Calculated properties

A neutral V_F center in CoF2 [P42/mnm, tetragonal] (F-rich conditions) was studied in r2SCAN+U, where its change in net magnetic moment equals 1 μ_B. Sc4ZnSnO [Cmcm] was studied in DFT (r2SCAN), where its D(EF) with spin-orbit interaction equals 0.32 per eV per atom. Within DFT (r2SCAN), N8Si5Sr2 [Pmn21, orthorhombic] is found to have a C11 of 365 GPa, a C12 of 71.8 GPa, a C13 of 77.4 GPa, a C22 of 280 GPa, a C23 of 130 GPa and a C33 of 324 GPa. Within hybrid DFT (HSE06), EuRhF6 [P-1] is found to have a calculated minimum direct energy gap of 2.28 eV. Within SCAN+rVV10, Al2CO [I-42d, tetragonal] is found to have a V/N of 11.1 Å³/atom. When CuNbO3 (C2/m) is measured, the smallest direct gap is 2.09 eV (powder, diffuse reflectance) and the band gap is 1.89 eV (powder, diffuse reflectance). CuNbO3 [R-3] was studied in hybrid DFT (HSE06), where its calculated minimum direct energy gap equals 2.41 eV and its calculated E_gap with SO coupling equals 2.39 eV. Within r2SCAN + SOC, holes in TaBO4 [I41/amd] is found to have a thermopower at 300 K for a doping level of 1e+18 cm⁻³ of 635 μV/K, a thermopower at 300 K for a doping level of 1e+19 cm⁻³ of 437 μV/K, a thermopower at 300 K for a doping level of 1e+20 cm⁻³ of 242 μV/K and a thermopower at 300 K for a doping level of 1e+21 cm⁻³ of 77 μV/K. Experimentally, unstrained Ge2Mo (phase not stated) has a band gap of 0 eV (metallic, no gap). beta-Ge2Mo ([110] axis strained uniaxially by +1.6%) was studied in DFT (LDA), where its calculated bandgap energy equals 0.00 eV. Cd2Sm [P6/mmm, hexagonal] was studied in DFT (r2SCAN), where its real part ε1 of the complex permittivity for 633 nm light equals -6.0 and its imaginary part of the relative permittivity at 633 nm equals 12. Within DFT (r2SCAN), AlSiZr2 [Pmmn, orthorhombic] is found to have a Drude plasma energy ħΩ_p of 3.48 eV, a square root of the mean-square Fermi velocity of 4.31 ×10⁵ m/s, a resistivity–mean free path product (ρλ) of 18.5 ×10⁻¹⁶ Ω m², a smallest principal plasma frequency of 2.80 eV, a maximum plasma frequency of 4.43 eV and a resistivity scaling figure of merit ρλ for the best axis of 11.2 ×10⁻¹⁶ Ω m². Within r2SCAN+rVV10, LiTlCd2Br6 [C2/c] is found to have a calculated minimum direct energy gap of 2.96 eV and a calculated E_gap with SO coupling of 2.94 eV. Mg2N3Nb [P21/c, monoclinic] was studied in DFT (r2SCAN), where its bulk modulus B0 equals 167 GPa. La2NiO6Tl [P21/c, monoclinic] was studied in r2SCAN+U shifted to the HSE06 gap, where its calculated absorption threshold measured from the band-gap energy equals 0.49 eV, its photon energy at which the direct absorption coefficient reaches 10 μm⁻¹ equals 2.30 eV, its absorption coefficient at 589 nm from direct transitions equals 2.9 per μm and its theoretical maximum power conversion efficiency of a 0.5 μm thick solar cell from direct absorption equals 15.4 %. AsScSeTe2 [R-3m, rhombohedral] was studied in rev-vdW-DF2, where its E_f equals -0.72 eV per atom. KSbSn [P3m1, trigonal] was studied in hybrid DFT (HSE06), where its calculated direct gap Eg,dir equals 0.675 eV. Within r2SCAN+rVV10, Pd2S3 [Cmcm] is found to have a C44 of 5.2 GPa, a C55 of 44.4 GPa and a C66 of 17.8 GPa. Within DFT (r2SCAN), InPtRhZr [F-43m, cubic] is found to have a L* of 70, a CIE a* of 0.00, a CIELAB b* of -6 and a chroma C* of 6. Within DFT (r2SCAN), O6Sr3W [R-3, rhombohedral] (at a temperature of 600 K) is found to have a cubic-to-harmonic force ratio in percent at classical thermal displacements of 23, a percentage contribution of four-phonon processes to the scattering of heat-carrying phonons of 7 and a Wigner coherence term as a percentage of total κL of 17. AlAu6Ba2Si [Immm, orthorhombic] was studied in DFT (r2SCAN), where its D(EF) with spin-orbit interaction equals 0.31 per eV per atom. LaMg3Ni2 [C2/m] was studied in DFT (r2SCAN), where its ε2 at 0.5 eV excluding the intraband (Drude) term equals 113, its ε2 at 0.75 eV excluding the intraband (Drude) term equals 62, its ε2 at 1 eV excluding the intraband (Drude) term equals 44, its ε2 at 1.25 eV excluding the intraband (Drude) term equals 27, its ε2 at 1.5 eV excluding the intraband (Drude) term equals 21 and its ε2 at 2 eV excluding the intraband (Drude) term equals 20. Ag5Cu3F12 [P-62m, hexagonal] was studied in r2SCAN+U, where its Vzz(Cu) equals 25.9 ×10²¹ V/m², its quadrupole asymmetry parameter for copper equals 0.22, its abs(CQ) for Cu equals 138 MHz and its highest-frequency Cu NQR line equals 69.5 MHz. Within DFT (r2SCAN), Sc4TaN5 [Immm] is found to have a mass per unit volume of 6.47 g/cm3, an energy above the convex hull of competing phases of 37 meV/atom, an energy of cohesion of 6.83 eV per atom and a DOS at the Fermi level of 0.17 per eV per atom. CuMg6O8Zn [P4/mmm, tetragonal] was studied in DFT (r2SCAN), where its d(log moment)/d(log volume) equals 0.28 and its bulk modulus of elasticity equals 174 GPa. Within r2SCAN+rVV10, O5Pb2Ti [Pnma, orthorhombic] is found to have a mass per unit volume of 7.88 g/cm3, an energy above the convex hull of competing phases of 75 meV/atom and an energy of cohesion of 5.11 eV per atom. Within DFT (PBEsol), BaPtSO6 [P312] is found to have a V/N of 13.3 Å³/atom. Experiment gives unstrained GeO2 (P42/mnm) an electronic permittivity of 4.4 (along c). Experiment gives unstrained GeO2 (amorphous) a refractive index of 1.607 (at 589 nm). Within DFT (r2SCAN), GeO2 [Pna21] (-0.5% uniaxial strain along [100]) is found to have a lowest zone-centre optic mode frequency (negative when imaginary) of 87.23 cm-1, an average high-frequency dielectric constant of 2.692 and a directionally averaged long-wavelength refractive index of 1.641. Within DFT (r2SCAN), SrBiF5 [C2/c] is found to have a me* (12° from [100]) of 0.68 m₀ and an electron effective mass at 12° from the normal to the ab plane of 1.5 m₀. Within DFT (PBEsol), InN4Sc2Y [P2/m, monoclinic] is found to have a conduction-band effective mass of 0.26 m₀. non-crystalline Al0.65Si0.35O1.391N0.19 was studied in DFT (r2SCAN) (remark: a learned potential made the glass), where its energy of formation (E_form) equals -2.776 eV per atom. Within r2SCAN+U, Ga2O8V3 [C2/c, monoclinic] is found to have an E_VBM − E_VBM(opposite spin) of 0.09 eV and an opposite-spin conduction band edge above the CBM of 0.75 eV. Experimentally, H2Pr (Fm-3m) has a formation enthalpy of -47.4 kcal/mol (298 K). Within BEEF-vdW, with its ensemble's spread, fluorite-type H2Pr is found to have an E_f of -0.57 eV per atom. corundum-type O3Rh2 was studied in r2SCAN+rVV10, where its V/N equals 10.5 Å³/atom.